Computed values

Be₈Si₈BiSb₁₅ (space group C2) by HSEsol -> density 5.05 g/cm³, energy above competing phases 43 meV/atom
BaGeO₂ (space group P1̄) by DFT (r2SCAN) -> density 5.42 g/cm³, energy above competing phases 100 meV/atom, cohesive energy 5.18 eV/atom, states at Fermi level 0.01 per eV per atom
LaAgO₂ (space group P6₃/mmc), at 300 K by DFT (r2SCAN) -> median free path (heat carriers) 110 nm, median speed (heat carriers) 2.5 km/s, median lifetime (heat carriers) 40 ps
Mn₄Zn₉ (space group I4̄3m) by DFT (r2SCAN) -> elastic constant (C11) 150 GPa, elastic constant (C12) 54.8 GPa, elastic constant (C44) 41.2 GPa
niobium dioxychloride (space group Pnma) by r²SCAN+rVV10 -> mean Bader charge (Nb) 2.81 e, mean Bader charge (O) -1.12 e, mean Bader charge (Cl) -0.58 e
TiRh₂Zn (space group Fm3̄m) by DFT (r2SCAN) -> absorption of a small sphere in water (400 to 700 nm) 9.2 μm²/μm³, absorption of a small sphere in water (700 to 1350 nm) 4.3 μm²/μm³
BaIn₂P₂ (space group R3̄m) by hybrid DFT (HSE06) -> calculated least direct gap 0.70 eV
Bi₂S₀.₇₅Se₂.₂₅ (space group Pnma), disordered solid solution by hybrid DFT (HSE06) -> gaps to the conduction edge at other points (near k = (0, 0.14, 0)) 1.72 eV, gaps to the conduction edge at other points (near k = (0.31, 0.31, 0)) 1.76 eV, gaps to the conduction edge at other points (near k = (0, 0.26, 0)) 1.82 eV
Li₃Cd₂RhO₆ (space group C2/m) by DFT (r2SCAN) -> field gradient Vzz (Cd) 4.86 ×10²¹ V/m², field gradient's asymmetry (Cd) 0.28, field gradient Vzz (Rh) 3.00 ×10²¹ V/m², field gradient's asymmetry (Rh) 0.56
WMoO6 (space group R3m), +1% uniaxial strain along [0001] by DFT-PBEsol -> lowest optical phonon at the zone centre (negative if imaginary) -33.32 cm⁻¹
ZrRuAu₂ (space group P4/mmm) by DFT (r2SCAN) -> calculated band gap 0.00 eV
HfZr2N2 (space group Immm) by PET-MAD-S 1.6 (machine-learned potential) -> lowest optical phonon at the zone centre (negative if imaginary) 127.8 cm⁻¹
SrCd2P2 (space group P-3m1) by r²SCAN with spin–orbit coupling -> undoped Seebeck coefficient (600 K) -486 μV/K, undoped Seebeck coefficient (900 K) -300 μV/K
CsTaOBrCl₃ (space group P1) by DFT (r2SCAN) -> density 4.233 g/cm³, mean distance to the nearest neighbour 2.396 Å, lattice constant a 3.960 Å, lattice constant b 6.873 Å, lattice constant c 8.176 Å, mean distance from Cl to its nearest neighbour 2.395 Å
C₄H₃N₂O₃PZn (space group P2₁/c) by r²SCAN+rVV10 -> energy above hull 222 meV/atom, cohesive energy 5.06 eV/atom, density 2.53 g/cm³
NiSbSe₄ (space group P2/m) by r²SCAN+rVV10 -> net magnetic moment 0.00 μB per atom
ruthenium monosilicide (space group Pnma) by DFT (r2SCAN) -> field gradient Vzz (Ru) 5.91 ×10²¹ V/m², field gradient's asymmetry (Ru) 0.62, quadrupole coupling size (Ru) 65.7 MHz, highest NQR line (Ru) 18.5 MHz, field gradient Vzz (Si) -3.58 ×10²¹ V/m², field gradient's asymmetry (Si) 0.93
vacancy-ordered double perovskite rubidium hexabromotitanate(IV) by r²SCAN with spin–orbit coupling -> undoped conductivity over relaxation time (900 K) 0.00091 ×10¹⁸ per Ω m s
alpha-bismuth(I) bromide, at 300 K by r²SCAN+rVV10 -> frequency below which heat is carried (50%) 29 cm-1, frequency below which heat is carried (90%) 101 cm-1
ErPt₂Sn (space group P6₃/mmc) by DFT (r2SCAN) -> permittivity at 633 nm (ε1) -4.0, permittivity at 633 nm (ε2) 12
GaBiS₄ (space group Cmmm) by TPSS -> formation energy -0.01 eV per atom
MnNi₂Pd (space group P4/mmm) by DFT (r2SCAN) -> formation energy -0.21 eV per atom
Ca₂YNi₄Ga₂ (space group C2/m) by DFT (r2SCAN) -> elastic constant (C11) 108 GPa, elastic constant (C12) 49.4 GPa, elastic constant (C13) 54.6 GPa, elastic constant (C22) 153 GPa, elastic constant (C23) 66.3 GPa, elastic constant (C33) 123 GPa
GaAlO₃ (space group Cm) by hybrid DFT (HSE06) -> calculated widest gap near the Fermi level 4.779 eV, calculated gap between filled and empty levels 4.779 eV [lab value: GaAlO3 (alloy, R-3c): band gap 6.45 eV (film, XPS energy-loss onset)]